{"compound": "gold chromium sulfide (AuCr4S8)", "space_group": "No. 216", "method": "r2SCAN+SOC", "orbital moment μL of Au for spins parallel to the a axis [μB]": 0.062, "orbital moment μL of Cr for spins parallel to the a axis [μB]": -0.021}
{"compound": "rhodium aluminum silicide (Rh2AlSi)", "space_group": "No. 63", "method": "r2SCAN meta-GGA", "mean atoms-in-molecules (AIM) basin volume for Rh [Å^3]": 18.8, "mean atoms-in-molecules (AIM) basin volume for Al [Å^3]": 5.9, "mean atoms-in-molecules (AIM) basin volume for Si [Å^3]": 10.3}
{"compound": "B33 nitinol", "method": "r2SCAN meta-GGA", "electric field gradient Vzz at Ti [×10²¹ V/m²]": 1.69, "electric field gradient asymmetry η at the titanium nucleus": 0.69, "magnitude of e²qQ/h at the Ti site [MHz]": 10.1, "position of the highest-frequency peak in the titanium NQR spectrum [MHz]": 2.05, "electric field gradient Vzz at Ni [×10²¹ V/m²]": 3.77, "electric field gradient asymmetry η at the nickel nucleus": 0.43}
{"compound": "scandium yttrium oxide (ScYO3)", "space_group": "No. 148", "method": "r2SCAN meta-GGA", "theoretical density [g cm⁻³]": 4.632, "average nearest-neighbour interatomic distance [Å]": 2.112, "a [Å]": 5.542, "lattice parameter c [Å]": 14.71, "average nearest-neighbor distance at the 6-coordinate Y site [Å]": 2.286, "measured": "ScYO3 (perovskite, Pnma): density = 4.931 g/cm³ (from unit-cell volume)"}
{"compound": "Ag2BeGeSe4", "space_group": "No. 82", "system": "hole carriers", "method": "HSE06+SOC", "thermopower S with 1e+18 carriers/cm³ at 600 K [μV K⁻¹]": 626, "thermopower S with 1e+19 carriers/cm³ at 600 K [μV K⁻¹]": 431, "thermopower S with 1e+20 carriers/cm³ at 600 K [μV K⁻¹]": 256, "thermopower S with 1e+21 carriers/cm³ at 600 K [μV K⁻¹]": 131}
{"compound": "Rb2K2OAt2", "space_group": "No. 139", "method": "HSE06 hybrid DFT", "calculated band-gap energy [eV]": 2.0}
{"compound": "rubidium uranium rhenium oxide (RbUReO6)", "space_group": "No. 44", "method": "r2SCAN+U shifted to the HSE06 gap", "n(0)": 3.38, "high-frequency dielectric constant": 11.4, "Δn (long-wavelength limit)": 2.322, "Δn(589 nm)": 2.164, "photon energy hν at the 1 per micron onset of direct absorption [eV]": 1.02}
{"compound": "CsC4N3", "space_group": "No. 2", "method": "DFT (PBEsol)", "⟨ε∞⟩": 2.232, "static refractive index n(0) averaged over directions": 1.494}
{"compound": "Y6GeAs2Se3", "space_group": "C2/m", "method": "r2SCAN meta-GGA", "imaginary part of the interband dielectric function at 3 eV": 7.2, "imaginary part of the interband dielectric function at 5 eV": 7.6}
{"compound": "intermetallic CrNi6In", "space_group": "No. 123", "method": "r2SCAN meta-GGA", "ρλ figure of merit along the worst transport axis [×10⁻¹⁶ Ω m²]": 17.3, "spin polarisation of the current [%]": -1}
{"compound": "wurtzite cadmium selenide", "system": "biaxial ε∥ = -1%, (10-10) plane", "method": "PET-OMat-S (machine-learned potential)", "volume per atom [Å3/atom]": 30, "measured": "unstrained CdSe (P63mc): volume = 28.05 Å³/atom (diffraction)"}
{"compound": "C15H19N", "space_group": "No. 2", "method": "r2SCAN+rVV10", "effective electron mass at 2° to the a direction [m₀]": 3.9, "effective electron mass at 16° to the b* axis [m₀]": 13, "electron effective mass me* at 17° from c [m₀]": 33}
{"compound": "barium praseodymium osmium oxide (Ba2PrOsO6)", "space_group": "No. 12", "method": "Boltzmann equation in r2SCAN", "remark": "without scattering by spins", "lattice thermal conductivity anisotropy ratio κ_max/κ_min at 300 K (BTE, r2SCAN)": 1.12, "minimum over directions of the lattice thermal conductivity κl at 300 K from r2SCAN Boltzmann transport [W/m-K]": 1.75, "average κL (r2SCAN, 300 K) [W/m-K]": 1.86}
{"compound": "SrGe2O5", "space_group": "No. 64", "method": "r2SCAN meta-GGA", "ε(0)": 16}
{"compound": "titanium iron antimonide (TiFeSb)", "space_group": "No. 216", "method": "r2SCAN meta-GGA", "net spin moment [μ_B/atom]": 0.3}
{"compound": "silicon carbide (SiC)", "space_group": "No. 156", "system": "Li_i", "method": "HSE06 hybrid DFT", "donor level (+1/0) above Ev [eV]": 2.58, "donor level (+1/0) below Ec [eV]": 0.05}